Computed values

formula & space group & system & theory & remark & result & expt. \\
\hline
PtCdF$_6$ & R$\bar{3}$, no. 148 & - & r2SCAN & - & electron effective mass m$_n$* (density of states) 6.0 m₀; effective density of states in the conduction band at 300 K 3.6e+20 cm⁻³; energy distance from the lowest conduction band to the next 0.42 eV; hole effective mass m$_p$* 5.0 m₀; hole density-of-states effective mass 10 m₀; valence band effective density of states N$_v$ at 300 K 8.5e+20 cm⁻³ & - \\
SiSe$_2$ & P2$_1$/c, no. 14 & - & r2SCAN+rVV10 & - & elastic tensor component C$_{46}$ 2.4 GPa & - \\
MnSbO$_2$At & P2$_1$/m, no. 11 & - & HSE06 & - & theoretical min. direct gap 2.37 eV; theoretical band-gap energy (incl. SOC) 1.48 eV & - \\
BeZnS$_2$ & Pna2$_1$, no. 33 & (1 1 0) facet, ZnS termination above ZnS, from the bulk band edges & r2SCAN & - & surface ionization energy 6.4 eV & - \\
Sr2PdHfO6 & P21/c & at 300 K & r2SCAN & - & lattice thermal conductivity (k$_L$) 3.8 W m⁻¹ K⁻¹; lattice thermal conductivity without isotope scattering 3.8 W m⁻¹ K⁻¹; lattice thermal conductivity at a crystallite size of 100 nm 2.9 W m⁻¹ K⁻¹; thermal diffusivity due to phonons 1.5 mm²/s; ρc_v 2.60 MJ/(m³ K); anharmonic linewidth/frequency (heat-capacity-weighted, %) 2.4 & - \\
V$_2$Zn$_2$O$_7$ & P$\bar{1}$, no. 2 & - & r2SCAN & - & volume 12 A^3/atom & V2Zn2O7 (C2/m): volume 12.71 Å³/atom (diffraction) \\
Al$_9$Co$_2$Mg & P6/mmm, no. 191 & - & r2SCAN & - & Co NQCC (absolute value) 6.30 MHz; highest Co NQR frequency 1.35 MHz & - \\
In$_2$AuCuPd$_2$Zr$_2$ & P$\bar{4}$m2, no. 115 & - & r2SCAN & - & PDOS(E$_F$) of zirconium 4d orbitals per eV per atom of Zr 0.81; PDOS(E$_F$) of palladium 4d orbitals per eV per atom of Pd 0.19; PDOS(E$_F$) of copper 3d orbitals per eV per atom of Cu 0.099; PDOS(E$_F$) of gold 5d orbitals per eV per atom of Au 0.13; PDOS(E$_F$) of indium 5s orbitals per eV per atom of In 0.018; PDOS(E$_F$) of indium 5p orbitals per eV per atom of In 0.29 & - \\
TiS$_3$ & P2$_1$/m, no. 11 & $\mathrm{H_{i}}$ & HSE06 & - & E(1+/0) - E$_{VBM}$ 1.00 eV; E$_{CBM}$ - E(1+/0) 0.09 eV & - \\
zinc-blende ZnSe & F$\bar{4}$3m, no. 216 & $\mathrm{Cl_{Se}}$-$\mathrm{N_{Se}}$ associate & HSE06 & shallow levels aren't counted & stable charge state for all Fermi levels in the gap 0 e & - \\
BiAg$_2$F$_6$ & C2/m, no. 12 & - & r2SCAN & - & valence band effective density of states N$_v$ at 300 K 3.7e+20 cm⁻³; valence-band separation E$_{v1}$ − E$_{v2}$ within the VBM spin channel 0.34 eV; energy distance to the opposite-spin VBM 0.30 eV & - \\
GaHoO$_3$ & P6$_3$cm, no. 185 & (21$\bar{3}$0) facet & r2SCAN & - & surface energy 1.1 J/m^2 & - \\
CrB-type GaLa & - & - & r2SCAN & - & gallium 4p occupation number per atom 2.2; occupied Ga 4p band center relative to the Fermi level -1.52 eV & - \\
Co$_2$ZrPa & Amm2, no. 38 & - & r2SCAN & - & first-neighbor distance r(Pa–Co) 2.65 Å; first-neighbor distance r(Zr–Co) 2.67 Å & - \\
InZn$_4$Ag$_3$Ca$_2$ & P$\bar{4}$m2, no. 115 & - & r2SCAN & - & D(E$_F$) 0.48 per eV per atom & - \\
Zn$_3$PtSr$_3$ & C2/m, no. 12 & - & r2SCAN & - & volume 27 A^3/atom & - \\
NbMnO$_4$ & Pm, no. 6 & - & r2SCAN+U & - & elastic tensor component C$_{46}$ 13.0 GPa & - \\
SrHfO$_3$/CaHfO$_3$ interface on SrHfO$_3$(001) & - & - & a dielectric-dependent hybrid + spin-orbit coupling & - & valence band offset of SrHfO$_3$ with respect to CaHfO$_3$ -0.111 eV; theoretical band gap E$_g$ of SrHfO$_3$ 6.437 eV; theoretical band gap E$_g$ of CaHfO$_3$ 6.539 eV & - \\
Sc3GaO6 & Ia-3 & (332) surface & r2SCAN & - & surface energy 1.2 J/m^2 & - \\
Y$_2$OSeF$_2$ & P6$_3$/m, no. 176 & - & r2SCAN & - & convex hull distance ΔE$_{hull}$ 0.0 meV/atom; E$_{coh}$ 6.29 eV/atom; density 5.39 g/cc & - \\
Nb3N & Pnma & - & r2SCAN & - & C$_{abs}$/V of a small sphere in water (400–700 nm) 11 μm²/μm³; C$_{abs}$/V of a small sphere in water (700–1350 nm) 3.4 μm²/μm³ & - \\
NbRb$_2$I$_4$Cl$_2$ & C2/m, no. 12 & - & r2SCAN+rVV10 & - & mean Bader basin volume V$_{Bader}$ of Rb 29.3 Å^3; mean Bader basin volume V$_{Bader}$ of Nb 14.2 Å^3; mean Bader basin volume V$_{Bader}$ of I 46.8 Å^3; mean Bader basin volume V$_{Bader}$ of Cl 31.3 Å^3 & - \\
CdHgCs$_2$Br$_6$ & Fm$\bar{3}$m, no. 225 & (1 1 0) facet & r2SCAN & - & surface energy 0.1 J/m^2 & - \\
La6Mg23P & Fm-3m & - & r2SCAN & - & elastic tensor component C$_{11}$ 57.4 GPa; elastic tensor component C$_{12}$ 32.4 GPa; elastic tensor component C$_{44}$ 32.4 GPa & - \\
Cu$_3$Mn & P6$_3$/mmc, no. 194 & - & r2SCAN & - & net magnetization 0.0 μ_B/atom & - \\
half-Heusler BiPdYb & - & (1 1 0) facet, film thickness 9.4 Å & r2SCAN & - & avg. NN distance r$_{NN}$ 2.797 Å; z$_{max}$ − z$_{min}$ of the slab's atomic positions 7.237 Å; shortest interatomic contact 2.743 Å & - \\
AuSrBaGe & R3m, no. 160 & fixed BaSrCuGe cell & HISS & - & density of states within about 0.2 eV of the Fermi energy 0.568 states/eV per atom; average band velocity magnitude at E$_F$ 3.953 10⁵ m/s & - \\
Al$_3$CuP$_2$Se$_2$ & P$\bar{4}$m2, no. 115 & $\mathrm{S_{P}}$, 1-in-8 replacement & HSE06 & doubtful: a missing or small moment may come from starting with too little spin, or none & M$_{tot}$ per cell 0.000 μB; maximum local spin moment 0.000 μB & - \\
Co$_6$La$_2$Ca$_3$ & R$\bar{3}$m, no. 166 & - & PBEsol & - & formation energy per atom 0.0 eV/atom & - \\
AlIn$_6$P$_7$ & I$\bar{4}$m2, no. 119 & - & r2SCAN & - & m$_e$* 0.10 m₀ & - \\
calcite-type AlBO$_3$ & - & temperature: 300 & HSE06 & - & BTE-predicted c-direction phonon thermal conductivity κ$_{ph}$ at 300 K in HSE06 40.64 W m⁻¹ K⁻¹ & - \\
AlInSrTe$_4$ & P4/nbm, no. 125 & - & DD-r2SCANH with spin-orbit coupling & - & excess of the smallest direct bandgap over the fundamental bandgap at the DD-r2SCANH level 0.19 eV & - \\